Calculated properties

Co<sub>3</sub>PdNi<sub>2</sub> [P4/mmm] was studied in PBEsol+DMFT, where its electronic specific-heat coefficient γ equals 190.02 mJ/(mol K²).

Within PBEsol+DMFT, YCoGe [P6<sub>3</sub>/mmc] is found to have an electronic specific-heat coefficient γ of 9.309 mJ/(mol K²). As measured, YCoGe (Pnma) has a Sommerfeld coefficient of 6.6 mJ/(mol K²) (below 10 K, from the specific heat, on a single crystal).